PET-OMat-S (machine-learned potential) predicts that orthorhombic WGeSi [Fdd2] (remark: without LO-TO splitting) has a top zone-centre optical mode of 341 cm⁻¹.

PBEsol gives NbMoCN [P3m1] (remark: without LO-TO splitting) a top zone-centre optical mode of 666 cm⁻¹.

PBEsol gives tetragonal LaNi2P2 [I4/mmm] (remark: without LO-TO splitting) a top zone-centre optical mode of 331 cm⁻¹.

PBE gives rhombohedral Bi2Te3 [R-3m] (remark: without LO-TO splitting) a top zone-centre optical mode of 137 cm⁻¹. In experiments on Bi2Te3 (R-3m), the highest zone-centre phonon is 134 cm⁻¹ (single crystal, 298 K, A1g Raman mode, bulk, Raman spectroscopy).

PBE+D3(BJ) gives CdO [Fm-3m] (remark: without LO-TO splitting) a top zone-centre optical mode of 250 cm⁻¹. Measurements on CdO (Fm-3m) find a highest zone-centre phonon of 262 cm⁻¹ (rocksalt, infrared measurements).

PBE gives tetragonal NbSiC2 [P-4m2] (remark: without LO-TO splitting) a top zone-centre optical mode of 690 cm⁻¹.

PBEsol predicts that hexagonal WB [P-6m2] (remark: without LO-TO splitting) has a top zone-centre optical mode of 627 cm⁻¹.

PBEsol gives alpha-Ta2C (pressure: 6 GPa) (remark: without LO-TO splitting) a top zone-centre optical mode of 683 cm⁻¹.

PBEsol predicts that L12 ScGa3 [Pm-3m] (-0.75% biaxial strain in the (111) plane) (remark: without LO-TO splitting) has a top zone-centre optical mode of 262 cm⁻¹.

r²SCAN gives orthorhombic CsHfF5 [Cmm2] (remark: without LO-TO splitting) a top zone-centre optical mode of 597 cm⁻¹.

PET-OMAD-S (machine-learned potential) gives delafossite ScCuO2 [R-3m] (remark: without LO-TO splitting) a top zone-centre optical mode of 686 cm⁻¹.

r²SCAN predicts that monoclinic Ag2Si2O5 [Pc] (remark: without LO-TO splitting) has a top zone-centre optical mode of 1176 cm⁻¹.

PET-OMAD-S (machine-learned potential) predicts that tetragonal AgAl3 [P4/mmm] (remark: without LO-TO splitting) has a top zone-centre optical mode of 292 cm⁻¹.

PBEsol gives tetragonal LaMo2B2 [I4/mmm] (remark: without LO-TO splitting) a top zone-centre optical mode of 486 cm⁻¹.

r²SCAN gives YAlF6 [R-3] (remark: without LO-TO splitting) a top zone-centre optical mode of 641 cm⁻¹.

PBE+rVV10L predicts that hcp Mg [P63/mmc] (remark: without LO-TO splitting) has a top zone-centre optical mode of 254 cm⁻¹. Measurements on it find a highest zone-centre phonon of 7.23 THz (hcp, 290 K, Γ3+ mode, from force-constant fit to measured phonon data).